Calculated properties

Calculations on CaYV2O6 in Pc with r2SCAN+U shifted to the HSE06 gap yield a long-wavelength refractive index of 2.46, a high-frequency dielectric constant of 6.04, an index of refraction n for 589 nm light of 3.88, a long-wavelength birefringence of 0.392, an optical anisotropy Δn (589 nm) of 2.546 and an optical absorption edge at 1 μm⁻¹ (direct transitions only) of 2.02 eV.
With HSE06 hybrid DFT, we obtain for Zr4Ru in R-3m a theoretical band gap of 0.00 eV.
With HSE06 hybrid DFT, we obtain for half-Heusler IrZrSb a theoretical E_g^dir of 2.45 eV. Experiment gives it a smallest direct gap of 1.9 eV (powder, diffuse reflectance).
Calculations on Ni4W in #87 (uniaxial strain ε = -1.2% along [110]) with PET-OMat-S (machine-learned potential) yield an elastic strain energy of 1.037 meV atom⁻¹ and a uniaxial tensile stress (negative in compression) of -2.338 GPa.
With r2SCAN meta-GGA, we obtain for Pt2PdIrBa8 in #65 a theoretical band gap of 0.00 eV.
Calculations on Ag3ZnGa3 in P63/m with r2SCAN meta-GGA yield a Ga 4p electron count per atom (filled states) of 2.3 and a barycentre of the filled part of the Ga 4p band referenced to the Fermi energy of -4.31 eV.
With r2SCAN with HSE06 band edges, we obtain for Li on Mg's site in MgGa2GeN4 in I-42m (remark: further charges may be stable) a ZPL (e⁻ capture at q = 0) of 2.53 eV, a reorganization energy for electron capture by the q = 0 defect of 0.69 eV, a mean energy of the phonons coupled to electron capture by a center of charge 0 of 59 meV, a S (Huang–Rhys, lower bound) for e⁻ capture at q = 0 of 11.8, a classical energy barrier to non-radiative electron capture by the defect in charge state 0 of 1.23 eV and a peak emission energy E_em for electron capture at charge 0 (if radiative) of 1.84 eV.
Calculations on Hf3C2 in #164 with HSE06 hybrid DFT yield a theoretical band gap of 0.00 eV.
With r2SCAN meta-GGA, we obtain for HfBaSb2O8 in #12 an average electron effective mass of 0.48 mₑ.
Calculations on CuV3 in #65 (pressure: 20 GPa) with HSEsol yield a lowest zone-center optical phonon frequency (negative if imaginary) of 100.6 cm-1.
With rVV10+SOC, we obtain for CuAg3Se2 in #166 (remark: doubtful: it includes the strain energy of another functional's geometry) a relative total energy (R32 phase taken as zero) of 114.8 meV atom⁻¹.
With r2SCAN+rVV10, we obtain for AgCs2Sb in #63 an electric field gradient V_zz at Cs of -5.09 ×10²¹ V/m², a η_Q(Cs) of 0.15, a Cs NQCC (absolute value) of 0.422 MHz, a highest NQR transition frequency for Cs of 0.090 MHz, an electric field gradient V_zz at Ag of -19.6 ×10²¹ V/m² and a η_Q(Ag) of 0.03.